First-principles data

When TlMnF4 (space group C2/c) is calculated with r²SCAN+U, the m(Mn) is 3.29 μB. Experiment gives TlMnF4 (phase not stated) an ordered moment of 3.13 μB (for Mn, 1.34 K, neutron powder diffraction).

When CdAs₂ (space group #98) (+0.8% [001] uniaxial strain) is calculated with TASK, the calculated band-gap energy is 0.9 eV. Experiment gives unstrained CdAs2 (tetragonal, I4122) a band gap of 1.0 eV.

We ran DFT-r2SCAN on PtAu₂ (space group #139) and found that its average Pt Bader charge is -0.07 e and its average Au Bader charge is 0.04 e.

We ran r²SCAN+rVV10 on Li₂NpBr₆ (space group #162) and found that its calculated minimum direct band gap is 1.25 eV and its calculated band gap including spin-orbit coupling is 1.11 eV.

When the (001) surface of TiNbSbO6 (space group P-1) (ending in half a plane of Sb over 2 O) is calculated with DFT-r2SCAN, the γ_surf is 0.5 J/m2.

When TaRuNiCu (space group Pmmm) is calculated with DFT-HSE06, the calculated band-gap energy is 0.0 eV.

We ran r²SCAN+rVV10 on Fr₂GdAgCl₆ (space group #225) and found that its shortest Gd–Cl distance is 2.65 angstrom, its shortest Ag–Cl distance is 2.71 angstrom and its shortest Fr–Cl distance is 3.79 angstrom.

We ran MS2 on LuMnO₃ (space group #185) and found that its Mn spin moment is 3.08 μB. As measured, it has an ordered moment of 3.3 μB (for Mn, 10 K, neutron powder diffraction).

We ran r²SCAN+DMFT at 600 K with a fixed double counting, paramagnetic, with an assumed rate for phonons on Fe₂TaSi (space group #225) (double counting: fixed, bands: r2scan, kelvin: 600) and found that its electrical resistivity at 600 K from dynamical mean-field theory is 257 μΩ cm.

We ran DFT-HSE06 on Li₂InCrO₄ (space group #119) and found that its calculated band-gap energy is 4.3 eV.

We ran DFT-r2SCAN on LiBaPt₂Sn₂ (space group #164) and found that its plasma energy ħω_p is 4.77 eV, its rms electron group velocity at EF is 6.27 ×10⁵ m/s, its product of resistivity and mean free path is 16.2 ×10⁻¹⁶ Ω m², its lowest Drude plasma frequency is 1.33 eV, its maximum Drude plasma frequency is 5.76 eV and its electrical resistivity times electron mean free path (ρ·λ) for transport along the best axis is 11.4 ×10⁻¹⁶ Ω m².

When MgAg₄Zn₂ (space group #139) is calculated with DFT-r2SCAN, the average Bader volume per Mg atom is 7.4 Å^3, the average Bader volume per Ag atom is 21.4 Å^3 and the average Bader volume per Zn atom is 14.0 Å^3.

When Ti₂Mo₂C₃ (space group #12) is calculated with DFT-r2SCAN, the mass per unit volume is 6.78 g cm⁻³, the E_hull (compound itself excluded from the hull) is 35 meV per atom, the E_coh is 6.83 eV/atom and the D(EF) is 0.35 per eV per atom.

We ran DFT-r2SCAN on Ag2As3 (space group C2/m) and found that its Ag 4d PDOS per atom integrated over occupied states is 9.8, its barycentre of the filled part of the Ag 4d band referenced to the valence band edge Ev is -4.20 eV, its As 4s PDOS per atom integrated over occupied states is 1.7, its barycentre of the filled part of the As 4s band referenced to the valence band edge Ev is -11.05 eV, its As 4p PDOS per atom integrated over occupied states is 3.5 and its barycentre of the filled part of the As 4p band referenced to the valence band edge Ev is -3.37 eV.

When Y₅Si₄ (space group #14) is calculated with DFT-r2SCAN, the F_vib(50 K) is 33 meV per atom, the F_vib(100 K) is 30 meV per atom, the F_vib(200 K) is 13 meV per atom, the F_vib(298 K) is -15 meV per atom, the F_vib(600 K) is -142 meV per atom and the F_vib(1000 K) is -371 meV per atom.

When CaMn₂P₂ (space group #164) is calculated with DFT-r2SCAN, the 1D u_rms(Ca) at 0 K is 0.050 angstrom, the 1D u_rms(Mn) at 0 K is 0.045 angstrom and the 1D u_rms(P) at 0 K is 0.049 angstrom.